| Formula | Symmetry | System | Method | Remark | Result | measured |
|---|---|---|---|---|---|---|
| TiPd12Sb3 | P4/mmm | - | DFT-r2SCAN | - | CIE 1976 lightness 83; CIELAB a* 1; b* value 3; chroma (C*_ab) 3 | - |
| ZrIn | P4/mmm | - | DFT-r2SCAN | - | Drude plasma energy ħΩ_p 5.05 eV; r.m.s. Fermi speed 6.11 ×10⁵ m/s; ρλ 12.2 ×10⁻¹⁶ Ω m²; lowest free-carrier plasma energy 4.15 eV; maximum plasma frequency 5.44 eV; ρλ product along the best axis 10.7 ×10⁻¹⁶ Ω m² | - |
| CuAlZrS4 | Imma | p-type carriers | r2SCAN + spin-orbit coupling | The undoped crystal's own electrons and holes change the coefficient by 10 μV/K or more up to 10¹⁸ per cm³ at 300 K, up to 10¹⁹ at 600 K and up to 10²⁰ at 900 K, and the second set's often at heavier doping and lower temperature too. Those values, of which some even have their sign reversed, hang on the gap, and on giving electrons and holes the same relaxation time. r2SCAN usually makes a gap too narrow. HSE06 gives these bands a gap of 0.86 eV | peak τ-scaled power factor σS²/τ at 300 K 15 ×10¹⁰ W/(m K² s); peak τ-scaled power factor σS²/τ at 600 K 34 ×10¹⁰ W/(m K² s); peak τ-scaled power factor σS²/τ at 900 K 48 ×10¹⁰ W/(m K² s) | - |
| Ca2Pt3Al9 | Cmcm | - | DFT-r2SCAN | - | V/N 17 Å³ per atom | volume = 16.90 Å³/atom (293 K, diffraction) |
| Sr2Pd3H9 | P4/mmm | - | DFT-r2SCAN | - | bulk modulus 85 GPa | - |
| BaV2F12 | C2 | - | r2SCAN+rVV10 | - | bulk modulus 22 GPa | - |
| Cs3Re2OCl10 | I4/mmm | - | r2SCAN+rVV10 | - | electron effective mass along c 20 m0 | - |
| Sc13Zr3 | Amm2 | - | DFT-r2SCAN | - | G 39.0 GPa; E 96.9 GPa; Poisson's ratio ν 0.24; crystal density 3.62 g/cm³; bulk modulus under hydrostatic loading 62.3 GPa; elastic anisotropy index Aᵁ 0.02 | - |